As measured, N6H26NiC10O8Cl2 (P-1, 53 atoms per cell, 293 K, diffraction) is found to have a unit cell volume of 501 Å³.
H5C4NO3 (P212121, 52 atoms per cell, 133 K, diffraction) was studied experimentally, and its unit cell volume equals 489 Å³.
C9H10N2 (P21, 42 atoms per cell, 153 K, diffraction) was studied experimentally, and its unit cell volume equals 392 Å³.
As measured, CsSbF6 (trigonal, R-3m, hexagonal axes, 24 atoms per cell, powder X-ray diffraction) is found to have a unit cell volume of 447 Å³.
V4ZnH4C4N2O10 (Cmcm, Z = 4, 223 K, diffraction) was studied experimentally, and its unit cell volume equals 1150 Å³.
Tl3PbBr5 (P212121, 36 atoms per cell, diffraction) was studied experimentally, and its unit cell volume equals 1190 Å³.
As measured, MgSO4 (Cmcm, 24 atoms per cell, 4 K, diffraction) is found to have a unit cell volume of 263 Å³.
TbB6 (cubic, Pm-3m, Z = 1) was studied experimentally, and its unit cell volume equals 69 Å³.
As measured, ZrP2H6O10 (P21, Z = 2, diffraction) is found to have a unit cell volume of 436 Å³.
TlAlF4 (TlAlF4 type, P4/mmm, Z = 1) was studied experimentally, and its unit cell volume equals 83 Å³.
As measured, Ag (fcc, Fm-3m, 4 atoms per cell) is found to have a unit cell volume of 68 Å³.
As measured, Co3Sn2S2 (rhombohedral, R-3m, hexagonal axes, 21 atoms per cell, 123 K) is found to have a unit cell volume of 327 Å³.
C6H12O2N2S (P-1, 46 atoms per cell, 296 K, diffraction) was studied experimentally, and its unit cell volume equals 409 Å³.
Be2C (CaF2 type, Fm-3m, Z = 4) was studied experimentally, and its unit cell volume equals 81 Å³.
As measured, Ag3BiO3 (I41, 112 atoms per cell, diffraction) is found to have a unit cell volume of 1770 Å³.
Ba4SrTa4O15 (alloy, P-3m1, Z = 1, powder XRD) was studied experimentally, and its unit cell volume equals 338 Å³.
As measured, KMnF3 (cubic perovskite, Pm-3m, 5 atoms per cell, 298 K) is found to have a unit cell volume of 74 Å³.
MnH6C5O4 (R-3, hexagonal axes, Z = 18, 293 K, diffraction) was studied experimentally, and its unit cell volume equals 3260 Å³.
As measured, Ni2Si (Ni2In type, P63/mmc, 6 atoms per cell, high-temperature θ form) is found to have a unit cell volume of 61 Å³.
C5H3I (Cc, Z = 8, 100 K, diffraction) was studied experimentally, and its unit cell volume equals 985 Å³.
FeCO3 (siderite, R-3c, hexagonal axes, 30 atoms per cell) was studied experimentally, and its unit cell volume equals 293 Å³.
As measured, K9Sm3Si12O32F2 (P-1, Z = 1, 294 K, diffraction) is found to have a unit cell volume of 895 Å³.
As measured, YFeO3 (P63cm, Z = 6, 298 K, neutron powder diffraction) is found to have a unit cell volume of 375 Å³.
As measured, BiAsO4 (P21/c, Z = 4, diffraction) is found to have a unit cell volume of 320 Å³.
As measured, C6H7ON3 (P212121, Z = 4, 293 K, diffraction) is found to have a unit cell volume of 650 Å³.
MnCo2Si (Fm-3m, Z = 4, diffraction) was studied experimentally, and its unit cell volume equals 178 Å³.
RbNpS2O8 (P21/c, Z = 4, 296 K, diffraction) was studied experimentally, and its unit cell volume equals 684 Å³.
LiGa (NaTl type, Fd-3m, Z = 8) was studied experimentally, and its unit cell volume equals 238 Å³.
ThTaN3 (cubic perovskite, Pm-3m, Z = 1) was studied experimentally, and its unit cell volume equals 65 Å³.
LuN (rocksalt, Fm-3m, 8 atoms per cell) was studied experimentally, and its unit cell volume equals 108 Å³.
As measured, UNTe (PbFCl type, P4/nmm, Z = 2) is found to have a unit cell volume of 118 Å³.
HoN (NaCl type, Fm-3m, 8 atoms per cell) was studied experimentally, and its unit cell volume equals 116 Å³.